At the DFT-PBEsol level, L12 ScAl3 in Pm-3m shows a minimum optical phonon frequency ω_min at the Γ point (imaginary modes negative) of 241.0 1/cm, an average linear thermal expansion coefficient at 300 K of 12.49 ppm/°C, a thermodynamic Grüneisen parameter γth at 300 K of 1.564, an isobaric heat capacity at 300 K of 91.12 J/(mol K) and a S at 298.15 K of 93.56 J/(mol K). As measured, it has a linear thermal expansion coefficient of 16 10⁻⁶/K (polycrystal, 298 to 1173 K, push-rod dilatometry).